DFT results

C₈H₈INO₄S [P1̄, #2]; r2SCAN+rVV10; effective mass of electrons 7.90 m₀
intermetallic Mg₂RhIn [P4/mmm, #123]; DFT (r2SCAN); absorption cross section per unit volume of a small sphere in water from 400 to 700 nm 19 μm²/μm³; absorption cross section per unit volume of a small sphere in water from 700 to 1350 nm 3.4 μm²/μm³
KBBr₃ [P2₁/c, #14]; r2SCAN+rVV10; E(VB) − E(VB−1) 0.00 eV
scandium copper manganese germanide (ScCuMnGe₂) [I4̄m2, #119]; DFT-PBEsol; softest optical mode frequency at q = 0 (negative if unstable) 113.9 cm^-1
BaZrO₃(100) (Pm3̄m)/InP(100) (F4̄3m) junction, coincidence cell 2; r2SCAN+rVV10; W_sep 1.19 J m-2; closest atomic contact across the interface 2.13 angstrom; interface dipole Δ -0.562 eV
barium niobium vanadium oxide (BaNbVO₆) [P3, #143], p-type transport; HSE06 with spin–orbit coupling; Seebeck coefficient at 900 K and a carrier concentration of 1e+18 cm⁻³ 838 uV/K; Seebeck coefficient at 900 K and a carrier concentration of 1e+19 cm⁻³ 640 uV/K; Seebeck coefficient at 900 K and a carrier concentration of 1e+20 cm⁻³ 442 uV/K; Seebeck coefficient at 900 K and a carrier concentration of 1e+21 cm⁻³ 251 uV/K
chromium hafnium telluride (CrHf₃Te₈) [R3̄m, #166]; r2SCAN+rVV10; centroid of the occupied Te 5p PDOS (E_F = 0) -2.38 eV
intermetallic Nb₂MoIr [Fm3̄m, #225]; PET-OMAD-S (machine-learned potential); formation energy -0.28 eV/atom
GaSb₃Se₆ [Cmc2₁, #36]; r2SCAN+rVV10 (remark: elastically unstable); density 5.22 g/cm^3
intermetallic Mn₂CoIn [F4̄3m, #216]; GAM; magnetic moment per atom 0.14 μB per atom; vs observed: saturation moment per atom = 0.475 μB (polycrystal, 5 K, SQUID)
potassium thallium uranium selenide (KTl₂USe₄) [P2/m, #10]; r2SCAN+rVV10; atomic volume 30.6 Å³ per atom
rock salt LuN; BLYP; formation energy -1.76 eV/atom; vs observed: formation enthalpy = -72.2 kcal/mol (NaCl type)
intermetallic Zn₈Ga₂Al [C2/m, #12]; DFT (r2SCAN); ħω_p 7.93 eV; r.m.s. Fermi speed 12.4 ×10⁵ m/s; product of resistivity and mean free path 10.3 ×10⁻¹⁶ Ω m²; plasma frequency along the direction where it is lowest 6.51 eV; highest plasma frequency ω_p in any direction 9.00 eV; product of bulk resistivity and mean free path (ρ_0λ) along the optimal axis 8.39 ×10⁻¹⁶ Ω m²
Ba2TaVS6 [C2/m]; DFT (r2SCAN); formation energy -1.72 eV/atom
Sb₁₆Te₃ [R3̄m, #166]; r2SCAN+rVV10; atomic volume 31.1 Å³ per atom
strontium platinum copper germanide (Sr₂Pt₄CuGe₃) [P4̄m2, #115]; DFT (r2SCAN); imaginary part of the dielectric constant due to interband transitions at 0.5 eV 74; imaginary part of the dielectric constant due to interband transitions at 0.75 eV 38; imaginary part of the dielectric constant due to interband transitions at 1 eV 23; imaginary part of the dielectric constant due to interband transitions at 1.25 eV 19; imaginary part of the dielectric constant due to interband transitions at 1.5 eV 18; imaginary part of the dielectric constant due to interband transitions at 2 eV 11
thallium samarium sulfide (TlSmS₂) [R3̄m, #166]; r2SCAN+rVV10; avg. Bader vol. (Tl) 29.9 Å^3; avg. Bader vol. (Sm) 17.8 Å^3; avg. Bader vol. (S) 29.8 Å^3
HfSH₂ [R3m, #160], lattice parameters set to HfSeH₂ values; hybrid DFT (HSE06); calculated bandgap 1.18 eV
CoPt(101) (P4/mmm)/SrAgP(101̄0) (P6₃/mmc) junction; r2SCAN+rVV10 (remark: this method failed a lab check: work of separation); W_sep 1.60 J m-2
yttrium gallium germanide (Y₄GaGe₃) [Pmm2, #25]; DFT (r2SCAN); minimum gallium–germanium bond distance d_min 2.61 angstrom; minimum Ge–Ge interatomic distance 2.68 angstrom; minimum yttrium–germanium bond distance d_min 2.97 angstrom
strontium cobalt silicide (SrCoSi) [P4/nmm, #129]; DFT (r2SCAN); room-temperature resistivity 18.0 μΩ-cm
HP-clinoenstatite MgSiO₃, Si-site Al (Al_Si), in the growth environment that most promotes this defect; r2SCAN with HSE06 band edges; energy of defect formation with the Fermi level at the gap centre 0.14 eV
rutile MoO2 [P42/mnm]; r2SCAN+U; formation energy -2.05 eV/atom; vs observed: formation enthalpy = -130 kcal/mol, or -1.879 eV/atom (tetragonal, TiO2 type, 298 K)
barium chromium tantalum oxide (Ba₂CrTaO₆) [P6₃/mmc, #194]; r2SCAN+U; first moment of the normalized barium partial phonon density of states 111 cm^-1; first moment of the normalized chromium partial phonon density of states 314 cm^-1; first moment of the normalized tantalum partial phonon density of states 185 cm^-1; first moment of the normalized oxygen partial phonon density of states 416 cm^-1
barium cerium chromium oxide (Ba₃CeCr₂O₉) [C2, #5]; r2SCAN+U; effective mass of electrons along the crystallographic b axis 12 m₀; electron m* at 18° relative to [101] 34 m₀
cesium strontium chloride (Cs₆SrCl₈) [R3̄, #148]; hybrid DFT (HSE06); calculated bandgap 6.11 eV
Ti5MoMn4 [P4/mmm]; DFT (r2SCAN); magnetic moment per atom 0.00 μB per atom
amorphous Fe-Hf-B (19 at.% Hf and 17 at.% B, balance Fe); DFT (r2SCAN) (remark: a learned potential made the glass); density 9.543 g/cm^3; ΔE_form -0.042 eV/atom
Ta₃B₂As [P6₃/mmc, #194]; DFT (r2SCAN); reflectivity at 450 nm 49 %; reflectivity at 550 nm 49 %; reflectivity at 633 nm 52 %; reflectivity at 650 nm 52 %
SrTa2S5O [Cm], +2% uniaxial strain along [001], other dimensions held; DFT (r2SCAN); softest optical mode frequency at q = 0 (negative if unstable) -47.12 cm^-1; average ε_∞ 7.024; isotropically averaged refractive index n(λ → ∞) 2.650
lanthanum molybdenum oxide (La₂MoO₆) [I4₁/acd, #142]; DFT (r2SCAN); ab-plane hole mass 1.9 m₀
Ca₆La₂Mn₇CrO₂₄ [P1̄, #2]; hybrid DFT (HSE06); max. abs. magnetic moment per Mn atom (within atomic spheres) 2.89 Bohr magnetons; max. abs. magnetic moment per Cr atom (within atomic spheres) 2.38 Bohr magnetons